We ran r²SCAN with HSE06's shift on amorphous 75.4SnO2-19.9GeO2-4.7In2O3 (mol%) (remark: a learned potential made the glass) and found that its refractive index (633 nm) is 2.033.

We ran DFT-r2SCAN on FeAsTe [P21212] and found that its bulk elastic modulus is 119 GPa.

We ran r²SCAN+rVV10 on La6As5 [C2/m] (remark: metallic, and in good metals electrons carry most of the heat) and found that its B/G ratio is 1.67, its speed of longitudinal sound waves is 4.23 km/s, its shear sound velocity is 2.44 km/s, its Debye velocity is 2.71 km/s, its T_Debye is 255 K and its minimum lattice thermal conductivity κ_min is 0.51 W/m-K.

We ran r²SCAN + SOC on Nb3RbO8 [Pmmn] and found that its energy separation of the spin-split valence bands is 0.00 meV, its spin-splitting parameter α of the valence band is 0.00 eV Å, its conduction-band spin splitting Δc is 0.00 meV and its spin-splitting strength α in the conduction band is 0.00 eV Å.

When SnPb5S4Se2(10-10) [P-3m1] (thickness t = 7.3 Å) is calculated with WC, the surface electron affinity is 4.05 eV.

We ran r²SCAN + SOC on valence-band holes in InCa2N [Cmcm] (remark: The undoped crystal's own electrons and holes change the coefficient by 10 μV/K or more up to 10²¹ per cm³ at 300 K, up to 10²¹ at 600 K and up to 10²¹ at 900 K, and the second set's often at heavier doping and lower temperature too. Those values hang on the overlap, and on giving electrons and holes the same relaxation time. r2SCAN can close a real gap. HSE06 gives these bands no gap) and found that its thermoelectric power at room temperature and a carrier density of 1e+18 cm⁻³ is 12 uV/K, its thermoelectric power at room temperature and a carrier density of 1e+19 cm⁻³ is 12 uV/K and its thermoelectric power at room temperature and a carrier density of 1e+20 cm⁻³ is 12 uV/K.

We ran r²SCAN+rVV10 on C16H16N4O4 [P-1] and found that its elastic stiffness constant C45 is 13.3 GPa, its elastic stiffness constant C46 is 17.0 GPa and its elastic stiffness constant C56 is 26.9 GPa.

We ran DFT-HSE06 on Cs3BaMg2H9 [P-3m1] and found that its computed lowest direct bandgap is 3.55 eV and its computed band gap in the presence of spin-orbit coupling is 3.56 eV.

Measurements on Bi2PbTe4 (R-3m) find a band gap of 0.23 eV (an indirect gap, at 17 K, by angle-resolved photoemission, on a single crystal). When rucklidgeite (Bi2PbTe4) is calculated with DFT-HSE06, the computed electronic band gap is 0.81 eV.

We ran DFT-PBEsol on BeFeGe [I4mm] and found that its computed electronic band gap is 0.21 eV.

We ran DFT-r2SCAN on Cd2Au4Na [I4/mmm] (face: (1 1 0)) and found that its surface energy γ of the (110) face with its energetically favored termination is 0.60 J m-2.

When Fd-3m HfMo2(100) on Pmc21 AlInN2(010) [wurtzite (10-10)] is calculated with r²SCAN+rVV10 with HSE06 band edges (remark: this method failed a lab check: a barrier's change between two metals on one substrate), the Schottky barrier to the conduction band is 0.55 eV and the Schottky barrier to the valence band is 1.96 eV.

We ran DFT-r2SCAN on ZnAuAg2Ba [Imm2] and found that its λ_dip (reflectance) is 510 nm and its reflectance at the dip is 61 %.

We ran DFT-r2SCAN on Mn4Zr3Ge4 [Immm] and found that its mean Bader atomic volume of zirconium is 15.2 Å³, its mean Bader atomic volume of manganese is 13.5 Å³ and its mean Bader atomic volume of germanium is 20.9 Å³.

When SnBa2CsS4Cl (P21/c) is measured, the volume is 30.44 Å³/atom (153 K, diffraction). When SnBa2CsS4Cl [I4/mcm] is calculated with r²SCAN+rVV10, the V/N is 29.9 Å³/atom.

When Ta4K2O11 [R-3c] is calculated with DFT-r2SCAN, the energy above the convex hull is 0.0 meV per atom, the atomization energy per atom is 6.83 eV per atom, the density ρ is 7.71 g/cc and the SOC-corrected formation energy is -3.018 eV per atom.

We ran r²SCAN+rVV10 on In2AuCuSe4 [I-42m] and found that its N(EF) with SOC is 0.00 per eV per atom.

We ran DFT-r2SCAN on InGeSbO6 [P42nm] and found that its Frohlich constant for electrons is 1.05, its electron polaron binding energy Ep is 78 meV, its effective mass of the electron polaron is 0.27 mₑ, its dimensionless Fröhlich hole–phonon coupling constant is 2.78, its hole polaron binding energy is 214 meV and its h⁺ polaron eff. mass is 2.9 mₑ.

We ran DFT-r2SCAN on Sn4Zn3CaO12 [Im-3] and found that its V/N is 11.5 Å³/atom.

We ran r²SCAN+rVV10 and r²SCAN on SnCa5Se6 [C2/m] and found that its centre wavenumber of the strongest Raman band is 158 cm^-1, its integrated intensity of the strongest Raman line as a percentage of the total is 11, its scattering efficiency of the strongest Raman line is 92 ×10⁻⁹ per cm per sr, its Raman efficiency summed over all modes is 820 ×10⁻⁹ per cm per sr and its average electronic contribution to the dielectric constant is 6.16.

When a disordered solid solution of ZrSe1.519Te0.481 [P-3m1] is calculated with DFT-HSE06, the smallest vertical energy gap at the Brillouin-zone points calculated is 1.47 eV.

We ran DFT-r2SCAN on Rh9Y2Ca [R-3m] and found that its product of resistivity and electron mean free path along the least favourable axis is 15.0 ×10⁻¹⁶ Ω m².

When Au8CuGe2 [C2/m] is calculated with DFT-r2SCAN, the small-sphere absorption in water over the 400–700 nm range is 16 μm²/μm³ and the small-sphere absorption in water over the 700–1350 nm range is 3.4 μm²/μm³.

When Sr4Ti3IrO12 [P4/m] is calculated with DFT-r2SCAN, the elastic stiffness constant C11 is 326 GPa, the elastic stiffness constant C12 is 106 GPa, the elastic stiffness constant C13 is 122 GPa, the elastic stiffness constant C33 is 345 GPa, the elastic stiffness constant C44 is 73.4 GPa and the elastic stiffness constant C66 is 131 GPa.

We ran DFT-r2SCAN on ordered K2.5Na0.5S2O6Cl [P4/mnc] and found that its energy above the convex hull is 18 meV per atom, its atomization energy per atom is 4.09 eV per atom and its density ρ is 2.42 g/cc.

When MoNb4Ge3 [I4/mcm] is calculated with DFT-r2SCAN, the computed electronic band gap is 0.00 eV.

When Nb5Si4 [P41212] is calculated with DFT-r2SCAN, the computed electronic band gap is 0.00 eV.

When IrGaS(011) [Pmn21] (half a plane of S termination above Ga and Ir) is calculated with DFT-r2SCAN, the workfunction is 4.78 eV.

We ran r²SCAN+U on WURbO6 [Imma] and found that its formation energy per atom is -2.74 eV per atom.

We ran r²SCAN + SOC on Li3Tl3PdO8 [R-3m] and found that its VB split-off energy is 0.087 eV, its energy separation of the spin-split valence bands is 0.00 meV, its spin-splitting parameter α of the valence band is 0.00 eV Å, its conduction-band spin splitting Δc is 0.00 meV and its spin-splitting strength α in the conduction band is 0.00 eV Å.

When ZnNi3Y3 [Cmcm] is calculated with DFT-r2SCAN, the reflectance at a wavelength of 450 nm is 54 %, the reflectance at a wavelength of 550 nm is 54 %, the reflectance at a wavelength of 633 nm is 54 % and the reflectance at a wavelength of 650 nm is 54 %.

We ran r²SCAN+U shifted to the HSE06 gap on Li2CoCl4 [P2/m] and found that its n at 589 nm along the indicatrix axis 52° from the crystallographic c axis is 1.77, its index of refraction at 32° to the a-axis for a wavelength of 589 nm is 1.78 and its refractive index for 589 nm light polarised parallel to the b-axis is 1.80.